Simulation summary

According to PBEsol, SnInAg2 (P4/mmm, no. 123) has an elastic constant C44 of -3.55 GPa, a Drude plasma energy (mean over directions) of 8.412 eV, a Drude plasma energy (in the basal plane) of 8.569 eV, a Drude plasma energy (along c) of 8.088 eV, a resistivity times mean free path, ρλ (mean over directions) of 9.178 10⁻¹⁶ Ω m² and a resistivity times mean free path, ρλ (in the basal plane) of 8.793 10⁻¹⁶ Ω m². According to PET-OMAD-S (machine-learned potential), ZnHgTe2 (P-4m2, no. 115) has an elastic constant C44 of 23.90 GPa, a Poisson's ratio (Hill average) of 0.336, a longitudinal speed of sound in a polycrystal of 3.099 km/s, a transverse speed of sound in a polycrystal of 1.541 km/s and an elastic Debye temperature of 163.6 K. At the MACE-MPA-0 (machine-learned potential) level, AlCuTi2 (I4/mmm, no. 139) shows an elastic constant C44 of 94.84 GPa, a Poisson's ratio (Hill average) of 0.311, a longitudinal speed of sound in a polycrystal of 5.797 km/s, a transverse speed of sound in a polycrystal of 3.039 km/s and an elastic Debye temperature of 407.0 K. According to PBE, B2 CdCa (Pm-3m, no. 221) has an elastic constant C44 of 28.77 GPa, a Drude plasma energy (mean over directions) of 6.066 eV, a resistivity times mean free path, ρλ (mean over directions) of 10.86 10⁻¹⁶ Ω m², a Poisson's ratio (Hill average) of 0.255, a longitudinal speed of sound in a polycrystal of 3.576 km/s and a transverse speed of sound in a polycrystal of 2.051 km/s. According to PBEsol, Pt (Fm-3m) has an elastic constant C44 of 76.95 GPa, a Poisson's ratio (Hill average) of 0.395, a longitudinal speed of sound in a polycrystal of 4.199 km/s, a transverse speed of sound in a polycrystal of 1.752 km/s and an elastic Debye temperature of 239.4 K. As measured, it has a C44 of 76.5 GPa (fcc), a Poisson's ratio of 0.39, a longitudinal speed of sound of 3.96 km/s (polycrystal, 293 K), a transverse speed of sound of 1.67 km/s (polycrystal, 293 K) and a Debye temperature of 225 K (fcc, 298 K). According to PBEsol, Mo2WNb (Fm-3m, no. 225) has an elastic constant C44 of 99.68 GPa, a Drude plasma energy (mean over directions) of 7.730 eV, a resistivity times mean free path, ρλ (mean over directions) of 7.045 10⁻¹⁶ Ω m², a Poisson's ratio (Hill average) of 0.305, a longitudinal speed of sound in a polycrystal of 5.911 km/s and a transverse speed of sound in a polycrystal of 3.132 km/s. According to PET-OMAD-S (machine-learned potential), AlCuAg (P3m1, no. 156) has an elastic constant C44 of 52.65 GPa, a Poisson's ratio (Hill average) of 0.299, a longitudinal speed of sound in a polycrystal of 4.875 km/s, a transverse speed of sound in a polycrystal of 2.610 km/s and an elastic Debye temperature of 355.3 K. According to PBEsol, Li2CN2 (lithium carbodiimide) (I4/mmm, no. 139) (at p = 6 GPa) has an elastic constant C44 of -3.62 GPa. At the SevenNet-l3i5 (machine-learned potential) level, HgMgS2 (P-4m2, no. 115) shows an elastic constant C44 of 20.52 GPa, a Poisson's ratio (Hill average) of 0.354, a longitudinal speed of sound in a polycrystal of 3.716 km/s, a transverse speed of sound in a polycrystal of 1.765 km/s and an elastic Debye temperature of 202.0 K. At the SevenNet-l3i5 (machine-learned potential) level, LiScGe (P6_3mc, no. 186) (remark: doubtful) shows an elastic constant C44 of 44.87 GPa, a Poisson's ratio (Hill average) of 0.241, a longitudinal speed of sound in a polycrystal of 5.403 km/s, a transverse speed of sound in a polycrystal of 3.154 km/s and an elastic Debye temperature of 405.2 K. At the MACE-MPA-0 (machine-learned potential) level, Ca2AuAlO4 (P4/mmm) shows an elastic constant C44 of 26.29 GPa. According to PBEsol, face-centered cubic iridium (at p = 12 GPa) has an elastic constant C44 of 317.1 GPa, a Poisson's ratio (Hill average) of 0.251, a longitudinal speed of sound in a polycrystal of 5.888 km/s, a transverse speed of sound in a polycrystal of 3.397 km/s and an elastic Debye temperature of 469.4 K. As measured, Ir (Fm-3m) at ambient pressure has a C44 of 270 GPa (0 K) and a longitudinal speed of sound of 5.38 km/s (298 K). As measured, Ir (fcc, Fm-3m) at ambient pressure has a Poisson's ratio of 0.26 (298 K, annealed), a transverse speed of sound of 3050 m/s, or 3.05 km/s and a Debye temperature of 430 K. According to LDA, In4TeSeS2 (P3m1, no. 156) has an elastic constant C44 of 16.05 GPa and a Poisson's ratio (Hill average) of 0.280. At the SevenNet-0 (machine-learned potential) level, B2NP (I-42d, no. 122) shows an elastic constant C44 of 91.42 GPa, a Poisson's ratio (Hill average) of 0.292, a Vickers hardness (empirical estimate) of 12.34 GPa, a longitudinal speed of sound in a polycrystal of 9.206 km/s, a transverse speed of sound in a polycrystal of 4.986 km/s and an elastic Debye temperature of 814.6 K. At the PET-OMAD-S (machine-learned potential) level, AlIn2P2As (I-4m2) shows an elastic constant C44 of 39.92 GPa, a Poisson's ratio (Hill average) of 0.300, a Vickers hardness (empirical estimate) of 4.623 GPa, a longitudinal speed of sound in a polycrystal of 4.906 km/s, a transverse speed of sound in a polycrystal of 2.622 km/s and an elastic Debye temperature of 300.4 K. According to MACE-MPA-0 (machine-learned potential), Cu2PtNi (I4/mmm, no. 139) has an elastic constant C44 of 89.85 GPa, a Poisson's ratio (Hill average) of 0.343, a longitudinal speed of sound in a polycrystal of 4.448 km/s, a transverse speed of sound in a polycrystal of 2.173 km/s and an elastic Debye temperature of 311.2 K.